DFT results

Q: What does r2SCAN and HSE06 give for Ca2Ru2O7 (space group Ima2) (remark: signs depend on the cell's orientation)?
A: The piezoelectric matrix element d15 (strain-charge form) is 3.3 pC/N, the piezoelectric matrix element d24 (strain-charge form) is 1.6 pC/N, the piezoelectric matrix element d31 (strain-charge form) is 1.1 pC/N, the piezoelectric matrix element d32 (strain-charge form) is -1.3 pC/N and the piezoelectric matrix element d33 (strain-charge form) is 1.7 pC/N.

Q: What does MACE-MPA-0 (machine-learned potential) give for Y4SnGe3 (space group Cm)?
A: The formation energy from the elements is -0.85 eV per atom.

Task: estimate the r2SCAN+rVV10 result for Fe3Ni3SbAs2 (space group P-62m) (remark: not the ground state).
Answer: DOS near EF (about ±0.4 eV) 0.592 states/eV per atom, spin polarisation of the electronic states near the Fermi level -28.26 % and largest local spin magnetic moment μ_spin 2.913 μB

Q: What does DFT-r2SCAN give for the interface between largely disordered Mg3Re and a-HfO2, with 4.5 interfacial O atoms per nm² (remark: a learned potential made the glass; this method failed its lab check)?
A: The WF_eff is 3.446 eV.

Task: estimate the r2SCAN+rVV10 result for HfPoS (space group P3m1).
Answer: (ρλ)_max (worst transport axis) 478 ×10⁻¹⁶ Ω m²

Task: estimate the DFT (LDA) result for Lu2RuP (space group Amm2).
Answer: DOS near EF (about ±0.2 eV) 0.496 states/eV per atom and average electron speed at the Fermi level 3.610 10⁵ m/s

Q: What does DFT-r2SCAN give for MgZr4Cu (space group P4/mmm)?
A: The CIELAB lightness L* is 80, the a* is 3, the colour coordinate b* is -2 and the CIELAB chroma C* is 3.

Q: What does DFT-r2SCAN give for Ag3Mg2F7 (space group I4/mmm)?
A: The εs is 16.2.

Task: estimate the DFT-HSE06 result for a F atom occupying an O lattice site next to a Ga atom occupying an Al lattice site in alpha-aluminum(III) oxide.
Answer: net magnetic moment of the defect with charge +1 0 μB and net magnetic moment of the defect with charge -1 0 μB

Task: estimate the DFT-HSE06 result for dimanganese boride (space group I4/mcm) (pressurized to 8 GPa).
Answer: atomic volume 8.2 A^3/atom
When Mn2B (I4/mcm) at ambient pressure is measured, the volume is 9.29 Å³/atom (diffraction).

Q: What does r2SCAN+U give for CsCoF3 (space group C2/m)?
A: The formation energy relative to the convex hull is 0.0 meV/atom and the ρ is 4.96 g/cm3.

Task: estimate the r2SCAN+rVV10 result for melt-quenched amorphous In0.67Al0.33O1.5 (remark: a learned potential made the glass).
Answer: mass density 5.798 g/cm3, E 113.769 GPa, average number of nearest neighbors per cation 5.229, average bond distance 2.051 Å and E_form -2.241 eV per atom

Task: estimate the DFT-r2SCAN result for ditantalum pentoxide (space group C2/m).
Answer: electron–LO-phonon coupling constant αe 1.88, polaron binding energy for electrons 160 meV, electron polaron effective mass 0.75 m₀ and effective LO phonon energy ħω_LO 84 meV

Task: estimate the DFT-HSE06 result for CaNiPu2N4 (space group Cmcm).
Answer: calculated direct gap Eg^dir 0.58 eV

Q: What does r2SCAN+rVV10 give for chalcopyrite BeGeP2?
A: The formation energy from the elements is -0.34 eV per atom.

Q: What does AM05 give for Co2NbSi2 (space group I4/mmm)?
A: The lowest optical phonon frequency at Γ (imaginary shown as negative) is 157.0 cm-1.